Calculated properties

antiperovskite Ho$_3$InN | DFT-r2SCAN | volume per atom 21.6 Å3/atom [lab value: volume = 21.59 Å³/atom (diffraction)]
sodalite-type Cd$_4$Al$_6$O$_{12}$Te, at T = 300 K | DFT-r2SCAN | lattice heat conductivity 5.9 W/(m K) | lattice thermal conductivity κ$_l$ in the absence of isotopic disorder 6.6 W/(m K) | lattice thermal conductivity at a grain size of 100 nm 3.0 W/(m K) | phononic thermal diffusivity 3.1 mm²/s | C$_V$/V 1.89 MJ/(m³ K) | specific-heat-weighted anharmonic phonon linewidth in percent of frequency 1.3
monoclinic MgSi$_{16}$O$_{32}$ (P2/m) | DFT-r2SCAN | F$_{vib}$(50 K) 102 meV/atom | F$_{vib}$(100 K) 101 meV/atom | F$_{vib}$(200 K) 93 meV/atom | F$_{vib}$(298 K) 80 meV/atom | F$_{vib}$(600 K) 11 meV/atom | F$_{vib}$(1000 K) -131 meV/atom
monoclinic Sb$_2$S$_3$ (C2/m), hole-type charge carriers | HSE06+SOC | S at carrier concentration 1e+18 cm⁻³ and T = 300 K 626 μV/K | S at carrier concentration 1e+19 cm⁻³ and T = 300 K 429 μV/K | S at carrier concentration 1e+20 cm⁻³ and T = 300 K 238 μV/K | S at carrier concentration 1e+21 cm⁻³ and T = 300 K 65 μV/K